Task: estimate the HSE06 hybrid DFT result for C7H10O6 (P21).
Answer: calculated Eg^dir 6.37 eV and calculated Eg (with SOC) 6.29 eV

Task: estimate the HSE06 hybrid DFT result for PuKRb2O5 (Immm).
Answer: calculated Eg^dir 3.22 eV

In the lab, MgSb2O6 (P42/mnm) shows an optical gap of 4.3 eV (powder, optical).
Task: estimate the r2SCAN meta-GGA result for trirutile MgSb2O6.
Answer: calculated Eg^dir 2.11 eV and calculated Eg (with SOC) 2.12 eV

Q: What does HSE06 hybrid DFT give for ReCdO4I (C2/m)?
A: The calculated Eg^dir is 3.00 eV, the calculated Eg (with SOC) is 2.88 eV and the calculated lowest direct energy gap with spin–orbit effects is 2.90 eV.

Task: estimate the r2SCAN meta-GGA result for FrAmF6 (R-3).
Answer: calculated Eg^dir 1.81 eV and calculated Eg (with SOC) 1.56 eV

Task: estimate the HSE06 hybrid DFT result for MnBa2N3 (Cmce).
Answer: calculated Eg^dir 1.55 eV

Q: What does r2SCAN meta-GGA give for CuHf2O5 (P-1)?
A: The calculated Eg^dir is 1.61 eV.

Task: estimate the r²SCAN+rVV10 result for HgBiRbI6 (P312).
Answer: calculated Eg^dir 2.08 eV and calculated Eg (with SOC) 1.78 eV

Task: estimate the r²SCAN+rVV10 result for Cu2KICl2 (P21/m).
Answer: calculated Eg^dir 2.47 eV and calculated Eg (with SOC) 2.41 eV

Q: What does r²SCAN+U give for CuSr2F6 (Cmce)?
A: The calculated Eg^dir is 2.76 eV.

Q: What does HSE06 hybrid DFT give for AgTl2F7 (Cmmm)?
A: The calculated Eg^dir is 2.85 eV, the calculated Eg (with SOC) is 2.69 eV and the calculated lowest direct energy gap with spin–orbit effects is 2.69 eV.

Task: estimate the HSE06 hybrid DFT result for Cd2OS (Cm).
Answer: calculated Eg^dir 1.19 eV and calculated Eg (with SOC) 1.19 eV

Task: estimate the HSE06 hybrid DFT result for WMgC2 (I-42d).
Answer: calculated Eg^dir 1.26 eV, theoretical density 6.88 g/cm^3 and E_hull (compound itself excluded from the hull) 515 meV per atom

Task: estimate the HSE06+D3 result for Cs2In2Te6O16 (P-1).
Answer: calculated Eg^dir 4.46 eV

Q: What does HSE06 hybrid DFT give for Fe2MoSi5 (P-4n2)?
A: The calculated Eg^dir is 1.01 eV.

Task: estimate the r²SCAN+rVV10 result for Sn3EuI8 (R-3m).
Answer: calculated Eg^dir 0.41 eV and calculated Eg (with SOC) 0.15 eV

When InBiS3 (Pnma) is measured, the band gap is 1.3 eV (film, 500 nm, optical absorption).
Task: estimate the HSE06 hybrid DFT result for InBiS3 (P21/m).
Answer: calculated Eg^dir 2.17 eV, calculated Eg (with SOC) 1.40 eV and calculated lowest direct energy gap with spin–orbit effects 1.53 eV

Task: estimate the HSE06 hybrid DFT result for NbOI2Br (C2).
Answer: calculated Eg^dir 1.82 eV, calculated Eg (with SOC) 1.65 eV and calculated lowest direct energy gap with spin–orbit effects 1.65 eV

Task: estimate the HSE06+D3 result for SnGeSe2 (R3m).
Answer: calculated Eg^dir 1.11 eV, theoretical density 5.88 g/cm^3 and E_hull (compound itself excluded from the hull) 57 meV per atom

Task: estimate the r²SCAN+rVV10 result for InPdRbCl6 (P312).
Answer: calculated Eg^dir 1.58 eV

Q: What does r²SCAN+rVV10 give for C8H24F6N2Tc (R-3)?
A: The calculated Eg^dir is 4.28 eV.

Task: estimate the HSE06 hybrid DFT result for Mn8MgSi10O30 (P1).
Answer: calculated Eg^dir 2.03 eV, theoretical density 3.58 g/cm^3 and E_hull (compound itself excluded from the hull) 49 meV per atom

Task: estimate the HSE06 hybrid DFT result for Sr3BO3P (P63/mmc).
Answer: calculated Eg^dir 3.16 eV and calculated Eg (with SOC) 2.91 eV

Q: What does r2SCAN meta-GGA give for BaSrZnN2 (I4mm)?
A: The calculated Eg^dir is 1.05 eV.